Simulation summary

According to r²SCAN, K2ThTe3O12 (Pnma) has a volume of 14.7 Å³/atom. Experimentally, it has a volume of 14.57 Å³/atom (293 K, diffraction).

According to r2SCAN with HSE06 band edges, interstitial Cl in monoclinic ZrO2 (P21/c) (remark: further charges may be stable) has a zero phonon line (electron capture at charge 0) of 3.32 eV, a relaxation energy (electron capture at charge 0) of 1.42 eV, a mean phonon energy (electron capture at charge 0) of 49 meV, a lower bound on the Huang Rhys factor (electron capture at charge 0) of 28.9, a classical barrier to nonradiative capture (electron capture at charge 0) of 0.64 eV and an emission peak if radiative (electron capture at charge 0) of 1.90 eV.

According to r²SCAN, La3Si2O8Cl (C2/c, monoclinic) has a bulk over shear modulus of 2.41, a longitudinal sound speed of 5.75 km/s, a transverse sound speed of 2.97 km/s, a mean sound speed of 3.33 km/s, a Debye temperature of 403 K and a minimum lattice thermal conductivity of 1.1 W/(m K).

At the r²SCAN level, Ga3Bi (Pm-3m, cubic) shows an interband ε2 (3 eV) of 14 and an interband ε2 (5 eV) of 2.2.

According to r2SCAN+rVV10 shifted to the HSE06 gap, Cs3KMo2S8 (P-3m1) has a refractive index at 589 nm (across c) of 2.46 and a refractive index at 589 nm (along c) of 2.50.

At the r²SCAN level, MnFe4B2P (I4/mcm, tetragonal) shows an elastic constant (C11) of 334 GPa, an elastic constant (C12) of 104 GPa, an elastic constant (C13) of 132 GPa, an elastic constant (C33) of 334 GPa, an elastic constant (C44) of 142 GPa and an elastic constant (C66) of 118 GPa.

At the RPA+ on r2SCAN's orbitals level, lithium diffusing interstitially in bulk 2H-WSe2 (q=+1) (remark: this method missed its lab check) shows a migration barrier (within the (0 0 1) plane) of 0.54 eV.

At the HSE06 level, titanium substituting for molybdenum neighboring phosphorus substituting for sulfur in molybdenite (MoS2) (P63/mmc, hexagonal) shows a binding energy (positive if they attract) (P_S(-1) + Ti_Mo(0) → P_S–Ti_Mo(-1)) of -0.25 eV and a binding energy (positive if they attract) (P_S(-1) + Ti_Mo(-1) → P_S–Ti_Mo(-2)) of -0.70 eV.

According to r²SCAN, alpha-Na2Si2O5 (T/K = 300) has an isochoric heat capacity of 2.12 MJ/(m³ K).

According to r²SCAN, hafnium substituting for vanadium in paramontroseite VO2 (site fraction 1/8) (remark: doubtful: the cells may differ in a second way, such as a distortion that only some of them made, so their differences needn't come from the stated change) has a density of states within about 0.4 eV of the Fermi level of 0.375 states/eV per atom and a largest spin moment on one atom of 1.113 μB.

At the r2SCAN+rVV10 level, GeBr2F10 (P21/c, monoclinic) shows a gap slope with pressure of -11.9 meV/GPa, a computed gap slope with log volume of 0.24 eV, a computed least direct gap slope with log volume of 0.18 eV and a hydrostatic bulk modulus of 20.4 GPa.

According to r²SCAN, Ba6Au5Ge (Cmmm, orthorhombic) has a mean Bader charge (Ba) of 1.24 e, a mean Bader charge (Au) of -1.17 e and a mean Bader charge (Ge) of -1.56 e.

According to r²SCAN, Ca2MgIr2In3 (Cm, monoclinic) has an interband ε2 (3 eV) of 12 and an interband ε2 (5 eV) of 4.8.

According to r²SCAN, a neutral oxygen vacancy in hexagonal GdInO3 (O-rich growth, 4b site at fractional coordinates 1/3, 2/3, 0.25) has a formation energy of 4.05 eV.

According to r²SCAN, Ba3ZnIn2 (Cmmm, orthorhombic) has an interband ε2 (0.5 eV) of 64, an interband ε2 (0.75 eV) of 37, an interband ε2 (1 eV) of 23, an interband ε2 (1.25 eV) of 19, an interband ε2 (1.5 eV) of 19 and an interband ε2 (2 eV) of 15.

At the PBEsol level, TbAu3In2 (P63/mmc, hexagonal) (wavelength: 633, thickness: 10) shows a least plasma energy over polarisations of 2.56 eV, a ratio of the second-greatest to the greatest of the three principal plasma energies of 1, a reflectance at 633 nm of 69 %, a plasmonic quality −ε1/ε2 at 633 nm of 0.49, a lightness L* of 87 and a redness a* of -1.

At the r2SCAN+rVV10 level, Pd2SBr2 (I41/amd, tetragonal) shows an electron effective mass of 1.00 m_e.

According to a learned potential, amorphous Ge26As6Sb10Te24.4Se33.6 has a density of 4.894 g/cm³, a number density of 31.619 atoms/nm³ and a mean coordination of 2.770.

At the PBEsol level, TiRuAs (P-62m, hexagonal) shows a density of 8.443 g/cm³, a mean distance to the nearest neighbour of 2.517 Å, a lattice constant a of 6.378 Å, a lattice constant c of 3.749 Å and a mean distance from the Ru site to its 12 nearest neighbours of 2.741 Å.

At the r²SCAN level, Ti5NbGa3 (P63/mcm) shows a magnetic moment of 0.16 μB/atom.

At the r²SCAN level, PdAu8Al2 (C2/m, monoclinic) shows a unscreened plasma energy of free electrons of 6.71 eV, a least unscreened plasma energy over polarisations of 6.08 eV, a plasmonic quality −ε1/ε2 at 633 nm of 1.0, a sunlight absorbed by an opaque piece of 26 %, a daylight through a 10 nm film of 35 % and a width of hyperbolic range of 0.00 eV.

At the r2SCAN+rVV10 level, Cs2HgI2F2 (I4/mmm, tetragonal) shows an energy above hull of 19 meV/atom, a cohesive energy of 2.83 eV/atom, a density of 5.71 g/cm³ and a formation energy with spin-orbit coupling of -1.820 eV/atom.

At the r²SCAN level, Zr2CuAuGa2 (P3m1) shows a colour CIELAB (L*) of 78, a colour CIELAB (a*) of -1, a colour CIELAB (b*) of 4 and a colour CIELAB (C*) of 4.

At the HSE06 level, PdNi2In (P4/mmm, tetragonal) (remark: doubtful: it relaxed to a cell whose proportions differ from the given one's by over 8%) shows a density of states within about 0.2 eV of the Fermi level of 0.373 states/eV per atom, a spin polarisation near the Fermi level of -20.63 % and a largest spin moment on one atom of 0.868 μB.

At the r²SCAN level, TiAgAu4 (Pmmm, orthorhombic) shows a plasma frequency of 4.83 eV, a rms Fermi velocity of 5.57 ×10⁵ m/s, a resistivity times mean free path of 12.6 ×10⁻¹⁶ Ω m², a lowest plasma frequency of 4.42 eV, a highest plasma frequency of 5.54 eV and a resistivity times mean free path along best axis of 9.57 ×10⁻¹⁶ Ω m².

At the optB88-vdW level, ZrTa3Ge2 (Fmm2, orthorhombic) shows a computed band gap of 0.00 eV.

At the r²SCAN level, Y3Ir2PdSn3 (P-62m) shows a colour CIELAB (L*) of 74, a colour CIELAB (a*) of 1, a colour CIELAB (b*) of 3 and a colour CIELAB (C*) of 4.

At the r2SCAN+rVV10 level, RbCdAuSe2 (Cmme) shows a formation energy of -0.79 eV/atom.

At the r²SCAN level, YNiCuZn (R3m, rhombohedral) shows a formation energy of -0.31 eV/atom.

According to r²SCAN, SnRe2O8 (P-3m1, trigonal) has a shear modulus of 9 GPa and a Young's modulus of 24 GPa.

According to r²SCAN, Ta2CoIrGe2 (Pm, monoclinic) has a nearest neighbours (Co–Ge) of 2.43 Å, a nearest neighbours (Ta–Co) of 2.43 Å, a nearest neighbours (Ir–Ge) of 2.55 Å and a nearest neighbours (Ta–Ir) of 2.55 Å.

According to r2SCAN+U, BaNi2V2O8 (R-3) has an electrons per atom (filled shells, Ba 5p) of 5.9, a band centre from the valence band top (filled shells, Ba 5p) of -10.69 eV, an electrons per atom (filled shells, Ni 3d) of 8.2, a band centre from the valence band top (filled shells, Ni 3d) of -2.40 eV, an electrons per atom (filled shells, V 3d) of 2.9 and a band centre from the valence band top (filled shells, V 3d) of -3.34 eV.